DFT results

When Ca11Al14O32 (C2, no. 5) is calculated with r²SCAN, the modulus of elasticity in shear is 51.0 GPa, the tensile modulus is 130 GPa, the Poisson's ratio is 0.28, the ρ is 2.56 g/cm3, the bulk modulus (K) is 97.8 GPa and the elastic anisotropy (universal index) is 0.03. We ran r²SCAN on Ce4MgN5 (I4/mmm, no. 139) and found that its modulus of elasticity in shear is 77 GPa and its tensile modulus is 194 GPa. When CsCl-type ThBi is calculated with r²SCAN+rVV10, the modulus of elasticity in shear is 37.9 GPa, the tensile modulus is 97.5 GPa, the Poisson's ratio is 0.29, the ρ is 12 g/cm3, the bulk modulus (K) is 76.5 GPa and the elastic anisotropy (universal index) is 0.24. When KZn(BH4)3 (R3) is calculated with r²SCAN, the modulus of elasticity in shear is 2.0 GPa, the tensile modulus is 5.5 GPa, the Poisson's ratio is 0.38, the ρ is 1.27 g/cm3, the bulk modulus (K) is 7.7 GPa and the elastic anisotropy (universal index) is 10. We ran r²SCAN+U on Sr2Mn3O8 (C2/m, no. 12) and found that its modulus of elasticity in shear is 54.4 GPa, its tensile modulus is 144 GPa, its Poisson's ratio is 0.32, its ρ is 4.78 g/cm3, its bulk modulus (K) is 133 GPa and its elastic anisotropy (universal index) is 1.1. When Sc2NiGe2 (C2/m, no. 12) is calculated with r²SCAN, the modulus of elasticity in shear is 66.4 GPa, the tensile modulus is 167 GPa, the Poisson's ratio is 0.26, the ρ is 5.75 g/cm3, the bulk modulus (K) is 114 GPa and the elastic anisotropy (universal index) is 0.04. We ran r²SCAN on LiGaCr4Se8 (F-43m) and found that its modulus of elasticity in shear is 31.5 GPa, its tensile modulus is 81.4 GPa, its Poisson's ratio is 0.29, its ρ is 5.15 g/cm3, its bulk modulus (K) is 65.5 GPa and its elastic anisotropy (universal index) is 0.31. When LaBi3S6 (P21/m) is calculated with r²SCAN+rVV10, the modulus of elasticity in shear is 20.2 GPa, the tensile modulus is 53.0 GPa, the Poisson's ratio is 0.31, the ρ is 6.13 g/cm3, the bulk modulus (K) is 46.1 GPa and the elastic anisotropy (universal index) is 0.87. We ran r²SCAN on Ca4Al2Sb2Se3 (R-3m, no. 166) and found that its modulus of elasticity in shear is 34 GPa and its tensile modulus is 82 GPa. When Pt3Te2 (R32, no. 155) is calculated with r²SCAN, the modulus of elasticity in shear is 37.6 GPa, the tensile modulus is 102 GPa, the Poisson's ratio is 0.36, the ρ is 13.1 g/cm3, the bulk modulus (K) is 117 GPa and the elastic anisotropy (universal index) is 0.26. We ran r²SCAN on CeIrSb (Pnma, no. 62) and found that its modulus of elasticity in shear is 46.9 GPa, its tensile modulus is 124 GPa, its Poisson's ratio is 0.32, its ρ is 11.2 g/cm3, its bulk modulus (K) is 111 GPa and its elastic anisotropy (universal index) is 0.27. We ran r²SCAN on Sr3CdPtO6 (R-3c, no. 167) and found that its modulus of elasticity in shear is 60.0 GPa, its tensile modulus is 154 GPa, its Poisson's ratio is 0.28, its ρ is 7.07 g/cm3, its bulk modulus (K) is 115 GPa and its elastic anisotropy (universal index) is 0.11. When FeAl2F9 (P-3m1, no. 164) is calculated with r²SCAN+U, the modulus of elasticity in shear is 69.5 GPa, the tensile modulus is 177 GPa, the Poisson's ratio is 0.27, the ρ is 3.10 g/cm3, the bulk modulus (K) is 128 GPa and the elastic anisotropy (universal index) is 1.7. When Hg2SeS (P-4m2) is calculated with r²SCAN, the modulus of elasticity in shear is 13 GPa and the tensile modulus is 35 GPa. When RbBaYWO6 (P42/mmc, no. 131) is calculated with r²SCAN, the modulus of elasticity in shear is 85 GPa and the tensile modulus is 214 GPa. We ran r²SCAN on Nb2GaC MAX phase (P63/mmc) and found that its modulus of elasticity in shear is 112 GPa and its tensile modulus is 280 GPa. We ran r²SCAN on TaMnFeGe (F-43m, no. 216) and found that its modulus of elasticity in shear is 138 GPa, its tensile modulus is 349 GPa, its Poisson's ratio is 0.27, its ρ is 12 g/cm3, its bulk modulus (K) is 253 GPa and its elastic anisotropy (universal index) is 0.00. When AgSnSbS4 (Imma) is calculated with r²SCAN, the modulus of elasticity in shear is 17.3 GPa, the tensile modulus is 47.5 GPa, the Poisson's ratio is 0.37, the ρ is 4.72 g/cm3, the bulk modulus (K) is 61.3 GPa and the elastic anisotropy (universal index) is 0.93. When Zn2Ge2AsP3 (C2, no. 5) is calculated with r²SCAN, the modulus of elasticity in shear is 52.3 GPa, the tensile modulus is 129 GPa, the Poisson's ratio is 0.23, the ρ is 4.49 g/cm3, the bulk modulus (K) is 80.6 GPa and the elastic anisotropy (universal index) is 0.47. We ran r²SCAN on Sr4PtN (C2/c, no. 15) and found that its modulus of elasticity in shear is 17.1 GPa, its tensile modulus is 44.1 GPa, its Poisson's ratio is 0.29, its ρ is 5.13 g/cm3, its bulk modulus (K) is 33.5 GPa and its elastic anisotropy (universal index) is 0.74. We ran r²SCAN on Tb2SnS5 (Pbam, no. 55) and found that its modulus of elasticity in shear is 48.5 GPa, its tensile modulus is 122 GPa, its Poisson's ratio is 0.26, its ρ is 5.91 g/cm3, its bulk modulus (K) is 84.5 GPa and its elastic anisotropy (universal index) is 0.10. In experiments on Tb2SnS5 (Pbam), the density is 6.002 g/cm³ (orthorhombic, from X-ray cell). When CoNi2RhIr (P21/m, no. 11) is calculated with r²SCAN, the modulus of elasticity in shear is 114 GPa, the tensile modulus is 295 GPa, the Poisson's ratio is 0.30, the ρ is 12.8 g/cm3, the bulk modulus (K) is 240 GPa and the elastic anisotropy (universal index) is 1.0. We ran r²SCAN on BaSi2TeO8 (C2/m, no. 12) and found that its modulus of elasticity in shear is 48.2 GPa, its tensile modulus is 118 GPa, its Poisson's ratio is 0.22, its ρ is 4.40 g/cm3, its bulk modulus (K) is 59.0 GPa and its elastic anisotropy (universal index) is 1.1. We ran r²SCAN+rVV10 on Ni2Bi3 (R-3c) and found that its modulus of elasticity in shear is 36 GPa and its tensile modulus is 95 GPa. When YbMn2Sb2 (P-3m1, no. 164) is calculated with r²SCAN+rVV10, the modulus of elasticity in shear is 29.3 GPa, the tensile modulus is 73.8 GPa, the Poisson's ratio is 0.26, the ρ is 6.97 g/cm3, the bulk modulus (K) is 51.0 GPa and the elastic anisotropy (universal index) is 0.51. Measurements on it find a bulk modulus of 42.17 GPa (single crystal, single-crystal XRD in a diamond anvil cell). We ran r²SCAN on SrLaPd2As2 (P-3m1, no. 164) and found that its modulus of elasticity in shear is 36.8 GPa, its tensile modulus is 96.0 GPa, its Poisson's ratio is 0.31, its ρ is 7.06 g/cm3, its bulk modulus (K) is 78.6 GPa and its elastic anisotropy (universal index) is 0.40. We ran r²SCAN on Sr2MgAg (Amm2, no. 38) and found that its modulus of elasticity in shear is 9.4 GPa, its tensile modulus is 24.8 GPa, its Poisson's ratio is 0.32, its ρ is 3.59 g/cm3, its bulk modulus (K) is 23.0 GPa and its elastic anisotropy (universal index) is 0.93. When AsP (R3m, no. 160) is calculated with r²SCAN+D4, the modulus of elasticity in shear is 43 GPa and the tensile modulus is 100 GPa. When Ca2LaNiPt8 (R-3m) is calculated with r²SCAN, the modulus of elasticity in shear is 66.8 GPa, the tensile modulus is 176 GPa, the Poisson's ratio is 0.31, the ρ is 14 g/cm3, the bulk modulus (K) is 157 GPa and the elastic anisotropy (universal index) is 0.23. When Y3Zr4 (P63/m, no. 176) is calculated with r²SCAN, the modulus of elasticity in shear is 32.2 GPa, the tensile modulus is 82.8 GPa, the Poisson's ratio is 0.29, the ρ is 5.55 g/cm3, the bulk modulus (K) is 64.3 GPa and the elastic anisotropy (universal index) is 0.04. We ran r²SCAN on CsPr3Ru4Ir4Sn2Si6 (P-4m2, no. 115) and found that its modulus of elasticity in shear is 54 GPa and its tensile modulus is 133 GPa. When SrRh4As12 (Im-3) is calculated with r²SCAN, the modulus of elasticity in shear is 67.0 GPa, the tensile modulus is 169 GPa, the Poisson's ratio is 0.26, the ρ is 7.29 g/cm3, the bulk modulus (K) is 119 GPa and the elastic anisotropy (universal index) is 0.05.